Simulation summary

Task: estimate the r2SCAN result for AgAu₂Ta (P4/mmm, No. 123).
Answer: bulk modulus K 156 GPa

Task: estimate the BEEF-vdW result for KRbH2I4 (I422).
Answer: bulk modulus K 9 GPa

Q: What does r2SCAN give for Mg4CoIn (Immm)?
A: The bulk modulus K is 48 GPa.

Q: What does r²SCAN+rVV10 give for C₁₉H₂₄Cl₂N₂O₉ (P1, No. 1)?
A: The bulk modulus K is 14 GPa.

Q: What does r2SCAN give for Au5GaSb (P4/mmm)?
A: The bulk modulus K is 109 GPa.

Q: What does r2SCAN give for L12 AuCu₃?
A: The bulk modulus K is 161 GPa.
As measured, it has a bulk modulus of 152 GPa.

Task: estimate the r²SCAN+U result for Cs₂LiMnO₄ (Cmc2₁, No. 36).
Answer: bulk modulus K 33 GPa

Q: What does r²SCAN+rVV10 give for Cs₂S₄SnTe (I4/mcm, No. 140)?
A: The bulk modulus K is 25 GPa.